{"compound": "rock salt GeTe", "method": "HSE06 hybrid DFT", "calculated band-gap energy [eV]": 0.44, "lab value": "GeTe (R3m): optical gap 0.5 eV"}
{"compound": "trigonal WSSe", "space_group": "P3̄m1, no. 164", "system": "-1.6% biaxial strain parallel to (0001)", "method": "GFN1-xTB (tight binding)", "calculated band-gap energy [eV]": 1.42, "lab value": "WSSe (P3m1): optical gap 1.84 eV (film, 1 layer, photoluminescence band centre)"}
{"compound": "CsLaMnCl6", "space_group": "P312", "method": "HSE06 hybrid DFT", "calculated band-gap energy [eV]": 5.32}
{"compound": "orthorhombic Ti₂YO₅", "space_group": "Pmmn, no. 59", "method": "HSE06 hybrid DFT", "calculated band-gap energy [eV]": 0.37}
{"compound": "triclinic C₂H₇N₃S₂", "space_group": "P1̄, no. 2", "method": "DD-r2SCANH", "calculated band-gap energy [eV]": 3.40}
{"compound": "TiSi4C5", "space_group": "R3m", "system": "+2% uniaxial strain along [1-100], other dimensions held", "method": "DFT (PBEsol)", "calculated band-gap energy [eV]": 1.05}
{"compound": "monoclinic V₂Hf₂C₃", "space_group": "C2/m, no. 12", "method": "r2SCAN meta-GGA", "calculated band-gap energy [eV]": 0.00}
{"compound": "monoclinic TiZrGe₂", "space_group": "P2/m, no. 10", "method": "r2SCAN+SOC", "calculated band-gap energy [eV]": 0.00}
{"compound": "Tl2BiSc5Te10", "space_group": "C2/m", "method": "HSE06 hybrid DFT", "calculated band-gap energy [eV]": 1.07}
{"compound": "trigonal InNiO₃", "space_group": "P31c, no. 159", "method": "r2SCAN+U", "calculated band-gap energy [eV]": 1.55}
{"compound": "C30H22F10N2O4", "space_group": "P-1", "method": "r2SCAN+rVV10", "calculated band-gap energy [eV]": 2.78}
{"compound": "orthorhombic GeZr₃C₃Sn", "space_group": "Amm2, no. 38", "system": "in the unit cell of GeTa₃C₃Sn", "method": "r2SCAN meta-GGA", "calculated band-gap energy [eV]": 0.00}
{"compound": "orthorhombic VCa₃N₃", "space_group": "Cmcm, no. 63", "system": "(001) face, d_slab = 7.5 Å", "method": "HSE06 hybrid DFT", "calculated band-gap energy [eV]": 0.62}
{"compound": "tetragonal NiCa₂N₂", "space_group": "I4/mmm, no. 139", "system": "applied [001]–[110] shear of +2.4%", "method": "mBEEF", "calculated band-gap energy [eV]": 1.03}
{"compound": "Ga2Se5", "space_group": "C2/m", "method": "G0W0 with spin-orbit coupling", "calculated band-gap energy [eV]": 1.80}
{"compound": "orthorhombic PtNi", "space_group": "Cmmm, no. 65", "method": "r2SCAN meta-GGA", "calculated band-gap energy [eV]": 0.00, "lab value": "Pt0.5Ni0.5 (alloy, disordered fcc, Fm-3m): band gap 0 eV (a metal, no gap)"}